Experimentally, CaHBr (P4/nmm) has a volume of 19.62 Å³/atom (diffraction). With r2SCAN+rVV10, we obtain for CaHBr (space group P4/nmm) a cell volume per atom of 19 Å³/atom.
Calculations on Li4PtAg (space group P-3m1) with DFT (r2SCAN) yield an intrinsic resistivity at 300 K of 11 μΩ cm.
With an independent-particle absorption spectrum (r2SCAN+rVV10, shifted to HSE06's gap), we obtain for Ba(N3)Cl (space group P21/m) (gap: HSE06, wavelength: 589, thickness: 500) an Abbe number of 30.9.
With DFT (r2SCAN), we obtain for Mg3IrO6 (space group R3) a maximum magnetic moment on an individual atom of 1.14 Bohr magnetons, a magnetization of 0.00 T and an energy of the lowest non-ferromagnetic order relative to the ferromagnetic state of -46.8 meV per magnetic atom.
With SCAN, we obtain for HfNiGe (space group F-43m) a formation enthalpy of -0.9 eV atom⁻¹.
With DFT (r2SCAN), we obtain for TiTaAg2 (space group P-6m2) a Drude ħω_p (rms average over x, y and z) of 4.457 eV, an ωp (basal plane) of 4.657 eV, an intraband plasma energy for polarisation parallel to the c axis of 4.025 eV, a (ρλ)_avg over directions of 11.77 10⁻¹⁶ Ω m², a resistivity–mean free path product in the basal plane of 10.78 10⁻¹⁶ Ω m² and a ρλ along the c-axis of 14.38 10⁻¹⁶ Ω m².
Calculations on ordered Cd0.5Zn0.5S (space group R3m) with DFT (PBEsol) yield a unit cell dimension a of 3.939 angstrom, a cell length c of 19.55 angstrom, a volumetric mass density of 4.589 g/cm^3 and an average nearest-neighbor distance of 2.370 angstrom.
In the lab, Li3VO4 (Pmn21) shows an optical gap of 3.87 eV (single crystal, UV-visible transmission edge). With DD-r2SCANH, we obtain for Li3VO4 (space group Pmn21) a calculated bandgap of 7.6 eV.
Calculations on SrAcVTcO6 (space group P21/m) with DFT (r2SCAN) yield a maximum magnetic moment on an individual atom of 1.45 Bohr magnetons, a magnetization of 0.09 T and an energy of the lowest non-ferromagnetic order relative to the ferromagnetic state of -247 meV per magnetic atom.
With DFT (r2SCAN), we obtain for BaAuPb3 (space group Cmmm) a cell volume per atom of 33 Å³/atom.
Calculations on Tc4H3 (space group Fd-3m) with DFT (r2SCAN) yield a cell volume per atom of 9 Å³/atom.
With DFT (r2SCAN), we obtain for Ag2MnGaTe4 (space group P2221) a net magnetization of 0.5 μB/atom.
Calculations on LuCoAl5 (space group P4/mmm) with phonons alone in PBEsol, at 300 K yield a 300 K mean free path of conduction electrons of 16.9 nm.
With r2SCAN+rVV10, we obtain for sodium tetrabromoaluminate (space group I41/a) a cell volume per atom of 29 Å³/atom.
When Y (P63/mmc) at ambient pressure is measured, the volume is 33.01 Å³/atom (diffraction). With SCAN, we obtain for hcp yttrium (space group P63/mmc) (pressurized to 2 GPa) a cell volume per atom of 32 Å³/atom.
With DFT (LDA), we obtain for diplatinum silicide (space group I4/mmm) an electronic density of states near the Fermi level (within about 0.2 eV) of 0.246 states/eV per atom and an average vF of 10.63 10⁵ m/s.
Calculations on Na2Mn3Cl8 (space group R-3m) with r2SCAN+rVV10 yield a volumetric mass density of 2.70 g/cm^3, a decomposition energy (negative if stable) of 4 meV atom⁻¹ and a cohesive energy of the solid of 3.59 eV atom⁻¹.
Calculations on Ag3AsSe3 (space group R3c) with r2SCAN+rVV10 yield a volumetric mass density of 6.57 g/cm^3, a decomposition energy (negative if stable) of 19 meV atom⁻¹ and a cohesive energy of the solid of 3.07 eV atom⁻¹.
With DFT (r2SCAN), we obtain for antimony oxybromide (space group P4/nmm) a volumetric mass density of 5.80 g/cm^3 and a cohesive energy of the solid of 3.29 eV atom⁻¹.
Calculations on half-Heusler ThNiSn with DFT (r2SCAN) yield a κph anisotropy ratio (max/min, 300 K, r2SCAN-BTE) of 1.00, a lattice thermal conductivity along the least conductive direction at 300 K (BTE, r2SCAN) of 6.50 W/(m·K), a mean fractional phonon linewidth at T = 300 K from r²SCAN Boltzmann transport calculations of 1.2 %, a maximum directional lattice thermal conductivity at 300 K from the Boltzmann transport equation with r2SCAN of 6.50 W/(m·K), a phonon mean free path at which the normalized cumulative κL reaches 0.5 (BTE with r2SCAN, T = 300 K) of 28.5 nm and a directionally averaged lattice thermal conductivity κl at 300 K for a monoisotopic composition (Peierls–Boltzmann equation, r2SCAN) of 6.59 W/(m·K).
With r2SCANh, we obtain for trirutile-type magnesium bismuthate a formation enthalpy of -1.4 eV atom⁻¹.
Calculations on tantalum oxyphosphate (space group P21/c) with DFT (r2SCAN) yield a formation enthalpy of -2.8 eV atom⁻¹.
With DFT (r2SCAN), we obtain for NaCoGeO4 (space group P-1) (nonmagnetic calculation) a G of 66 GPa and a Young's modulus of 163 GPa.
Experiment gives Ba2BiInS5 (Cmc21) a density of 5.118 g/cm³ (single crystal, 293 K, X-ray density, single-crystal X-ray diffraction). With DFT (r2SCAN), we obtain for Ba2BiInS5 (space group Cmc21) a volumetric mass density of 5.04 g/cm^3, a decomposition energy (negative if stable) of -17 meV atom⁻¹ and a cohesive energy of the solid of 4.11 eV atom⁻¹.